Calculated properties

r²SCAN+SOC gives positive charge carriers (holes) in NaBN2H6 (#14) (remark: The holes are so heavy that they may hop rather than move in bands, which the calculation assumes) a S (300 K, doping 1e+18 cm⁻³) of 782 μV/K, a S (300 K, doping 1e+19 cm⁻³) of 584 μV/K, a S (300 K, doping 1e+20 cm⁻³) of 385 μV/K and a S (300 K, doping 1e+21 cm⁻³) of 186 μV/K.

r²SCAN+rVV10 with HSE06 band edges predicts that I-42m Ag2ZnSnS4(001) on I-42m Cu2ZnGeSe4(001) has a band offset VBM(Ag2ZnSnS4) − VBM(Cu2ZnGeSe4) of -0.711 eV and a band offset CBM(Ag2ZnSnS4) − CBM(Cu2ZnGeSe4) of -0.182 eV.

r²SCAN+rVV10 gives UAg2Tl2Se4 (#12) a volume of 26 Å³/atom. Experimentally, it has a volume of 25.67 Å³/atom (100 K, diffraction).

r²SCAN+rVV10 predicts that Al2MgTe4 (#111) has a bulk-to-shear modulus ratio of 2.03, a compressional wave velocity of 3.66 km/s, a transverse sound velocity of 1.99 km/s, a Debye-averaged speed of sound of 2.22 km/s, a T_D of 208 K and a minimum lattice thermal conductivity of 0.42 W/(m K).

DFT-r2SCAN gives Ac3GeS2 (#15) a bulk modulus K of 65 GPa.

DFT-r2SCAN gives Zn4PtPd5 (#123) an average Pd Bader charge of -0.35 e, an average Pt Bader charge of -0.20 e and an average Zn Bader charge of 0.48 e.

DFT-r2SCAN predicts that In11NiLa3 (#123) has an elastic stiffness C11 of 103 GPa, an elastic stiffness C12 of 38.2 GPa, an elastic stiffness C13 of 37.4 GPa, an elastic stiffness C33 of 103 GPa, an elastic stiffness C44 of 26.2 GPa and an elastic stiffness C66 of 36.8 GPa.

r²SCAN+rVV10 predicts that C20H14F4N4O2 (P-1) has an electron DOS effective mass of 5.6 m_e, an effective density of states in the conduction band at 300 K of 3.3e+20 per cm³, an energy separation to the next conduction band of 0.26 eV, a hole effective mass of 13 m_e, a m_dh* of 13 m_e and an effective DOS N_v (T = 300 K) of 1.2e+21 per cm³.

r²SCAN+rVV10 predicts that KLiInCl5 (C2/c) has an electric field gradient V_zz at K of 2.24 ×10²¹ V/m², a K-site field-gradient asymmetry parameter of 0.54, a size of the K NMR quadrupolar coupling C_Q of 3.26 MHz, a highest zero-field quadrupole resonance frequency of the K nuclei of 1.71 MHz, an electric field gradient V_zz at Li of 0.039 ×10²¹ V/m² and a Li-site field-gradient asymmetry parameter of 0.35.

r²SCAN+U+rVV10 predicts that CoC8O4F4·4H2O (P-1) has an average Co Bader charge of 1.48 e, an average H Bader charge of 0.63 e, an average C Bader charge of 0.77 e, an average O Bader charge of -1.25 e and an average F Bader charge of -0.68 e.

r²SCAN+rVV10 with HSE06 band edges predicts that a TiO2(112) (I41/amd)/tetragonal AgAuF4(100) stack has a band offset VBM(TiO2) − VBM(AgAuF4) of -0.0349 eV and a band offset CBM(TiO2) − CBM(AgAuF4) of 1.26 eV.

r²SCAN+rVV10 predicts that a TaN(10-11) (P-6m2)/rhombohedral LaCuO2(01-12) junction (remark: this method failed a lab check: work of separation) has an interface separation energy of 2.66 J m⁻².

r²SCAN+U predicts that corundum-type Cr2O3 has an average vibrational frequency of the chromium atoms of 317 1/cm and an average vibrational frequency of the oxygen atoms of 501 1/cm.

DFT-r2SCAN predicts that ordered Sr0.5Ca0.5Al2O4 (#44) has a Frohlich constant for electrons of 2.95, a conduction-band polaron binding energy of 157 meV, a m*_pol (electron) of 0.78 m_e, a hole polaron coupling constant (Froehlich alpha) of 9.61 and an effective LO phonon energy ħω_LO of 51 meV.

DFT-r2SCAN gives BiRhSe (P213) (remark: signs depend on the cell's orientation) a r41 of 1.48 pm/V.

DFT-PBEsol gives Li6YLuAs4 (C2/m) (+1% biaxial strain in the (100) plane) a volume of 17 Å³/atom.